DFT results

compound & space group & case & method & remark & calculated min. direct gap [eV] & measured \\
\hline
BAlN₂ & No. 160 & - & HSE06@PBE & - & 5.354 & - \\
ZrO2 & P42/nmc & - & mBJ & - & 5.020 & ZrO2 (tetragonal, P42/nmc): smallest direct gap = 5.87 eV (film, nanostructure, 5 nm layers in Al2O3 nanolaminate, Al2O3 absorption subtracted, optical transmission and reflection) \\
BaAg₂HfTe₄ & No. 35 & under 4 GPa pressure & DFT-PBEsol & - & 1.202 & - \\
quartz (SiO₂) & No. 152 & - & GW (G₀W₀@PBE) & - & 9.186 & SiO2 (P42/mnm): optical gap = 8.75 eV (single crystal, 290 K, optical absorption threshold) \\
B1 KI & - & - & DFT-PBEsol & - & 3.890 & band gap = 6.3 eV (direct) \\
Li3AuB4C4 & P2/m & - & optB88-vdW & doubtful: the gap is so narrow that the bands may be crossed or inverted & 0.121 & - \\
ZnTe & No. 216 & under 4.5 GPa pressure & HSE06@PBE & - & 2.633 & ZnTe (zinc blende, F-43m) at ambient pressure: band gap = 2.25 eV \\
KYTe₂ & No. 166 & - & DFT-HSE06 & - & 3.036 & - \\
GaAlO₃ & No. 160 & (0001) in-plane biaxial strain of +1% & r²SCAN+D3(BJ) & - & 3.034 & GaAlO3 (alloy, R-3c): band gap = 6.45 eV (film, XPS energy-loss onset) \\
ordered Ga₀.₂₅Al₀.₇₅P₀.₅As₀.₅ & No. 115 & - & GW (G₀W₀@PBE) & - & 2.070 & - \\
ordered Ba₀.₅Ca₀.₅ZrO₃ & No. 123 & - & HSE06@PBE & - & 5.141 & - \\
LiMgAs & No. 216 & under 10 GPa pressure & GW (G₀W₀@PBEsol) & - & 3.551 & - \\
zinc-blende SiGe & F-43m & -2.4% biaxial strain in the (001) plane & B3LYP & - & 3.241 & - \\
ordered Sc₀.₅In₀.₅N & No. 166 & - & WC & - & 2.526 & - \\
Ga2AlSb3 & I-4m2 & (100) surface, 4.4 Å film & DFT-r2SCAN & - & 1.256 & - \\
CaC₂-I & No. 139 & [110] axis strained uniaxially by +1.5% & WC & - & 2.307 & - \\
Si3C5 & P-43m & - & WC+SOC & - & 1.333 & - \\
ScNbP₂I₂ & No. 6 & - & DFT-r2SCAN & - & 0.957 & - \\
TiSiC₂ & No. 160 & - & GW (G₀W₀@PBE) & - & 1.942 & - \\
wurtzite ZnO & - & [0001] axis strained uniaxially by +2.25% & mBJ & - & 2.574 & unstrained ZnO (P63mc): band gap = 3.2 eV (300 K) \\
KLiTe & No. 129 & under 2 GPa pressure & vdW-DF-C09 & - & 2.920 & - \\
TeSe & C2 & (100) surface, 22.3 Å film & DFT-PBE & - & 0.479 & bulk Se0.5Te0.5 (alloy, P3121): optical gap = 0.75 eV (approximate, nominal composition, optical absorption) \\
GaBAsSb & No. 160 & (0001) plane strained biaxially by +2.4%, remaining dimensions unchanged & HSE06@PBE & - & 1.160 & - \\
CdZnSe2 & R3m & - & DFT-PBE & - & 0.622 & CdZnSe2 (alloy, F-43m): band gap = 2.1 eV (experimental value quoted from Adachi's 2009 compilation) \\
rock-salt BaTe & - & - & PBE0@PBE & - & 3.288 & - \\
fluorite CdF₂ & No. 225 & constrained to the CaF₂ lattice & GW (G₀W₀@PBE) & - & 6.083 & unstrained CdF2 (Fm-3m): smallest direct gap = 8.4 eV \\
ScGaN2 & P3m1 & - & RPBE & - & 2.146 & - \\
antifluorite Na₂S & - & under 8 GPa pressure & B3LYP & - & 4.734 & - \\
Al2PAs & P-4m2 & - & r²SCAN+rVV10 & - & 1.749 & - \\
HgCd₂S₃ & No. 156 & - & HSE06@PBE & - & 1.327 & - \\
BN & P-6m2 & -1% biaxial strain in the (0001) plane & GW (G₀W₀@PBE) & - & 6.235 & BN (hexagonal (h-BN), P63/mmc): smallest direct gap = 6.45 eV (film, doped, 300 K, photocurrent excitation spectroscopy) \\
antifluorite Li₂Se & No. 225 & (111) in-plane biaxial strain of -2% & PBE0 & - & 5.237 & - \\